Simulation summary

According to PBEsol, NiB (space group Cmcm, No. 63) has a density of states within about 0.2 eV of the Fermi energy of 0.285 states/eV per atom, an average electron speed at the Fermi level of 4.538 10⁵ m/s, a direction-averaged Drude plasma frequency of 4.916 eV and a (ρλ)_avg over directions of 11.02 10⁻¹⁶ Ω m². According to r2SCAN+rVV10, NbSe2I2 (space group C2/m, No. 12) has a net magnetization of 0.00 μ_B/atom. According to SevenNet-l3i5 (machine-learned potential), CaK2F4 (space group I4/mmm, No. 139) has an E_f of -3.27 eV per atom. At the PBEsol on HSE06 bands + SOC level, antifluorite Na2Se (biaxially strained by +3% in the (001) plane) shows a directionally averaged electron mobility at 300 K of 89.82 cm2/V·s, a mean μ_e in the strained plane at 300 K of 90.54 cm2/V·s and a cross-plane electron mobility (normal to the strained plane, 300 K) of 88.36 cm2/V·s. At the PBEsol level, Ni2Y (space group Fd-3m, No. 227) shows an atomic volume of 14.7 Å^3/atom. Measurements on it find a volume of 15.36 Å³/atom (diffraction). At the r2SCAN level, RuMnBaSb2 (space group P4/nmm, No. 129) shows an E_f of -0.63 eV per atom. At the r2SCAN+D4 level, ZrHfN2I2 (space group Pmm2, No. 25) shows an E_f of -1.68 eV per atom. At the r2SCAN level, CuIr4B2 (space group Immm, No. 71) shows a crystal density of 17.00 g/cc, an energy relative to competing phases of 60 meV per atom, a cohesive energy per atom of 6.51 eV per atom and a D(E_F) of 0.56 per eV per atom. At the r2SCAN level, Ag3Li4Ge (space group Pmmn, No. 59) shows an E_f of -0.19 eV per atom. At the PET-MAD-S 1.6 (machine-learned potential) level, TiNbN2 (space group R3m, No. 160) shows an atomic volume of 12.6 Å^3/atom. According to r2SCAN, NiMnC4N4 (space group Immm, No. 71) has a net magnetization of 0.00 μ_B/atom. According to r2SCAN, LiN3 (space group P6/mmm) has a net magnetization of 0.00 μ_B/atom. At the HSE06 level, HgTl2GeSe4 (space group I-42m, No. 121) shows a calculated minimum direct band gap of 1.17 eV. At the PBEsol level, delafossite GaCuO2 (at 5 GPa) (remark: doubtful) shows an isotropic average of the lattice thermal conductivity tensor at 300 K of 32.70 W/mK, a c-axis κ_lat at 300 K of 44.96 W/mK and an average κ_L at 300 K (isotopically pure) of 33.29 W/mK. According to HSE06@PBE, GaInSSe (space group P-6m2, No. 187) (uniaxially strained by -1% along [1-100]) has a calculated bandgap of 1.37 eV. According to r2SCAN, LiAlSe2 (space group I-42d) has a crystal density of 3.44 g/cc, an energy relative to competing phases of -101 meV per atom and a cohesive energy per atom of 3.82 eV per atom.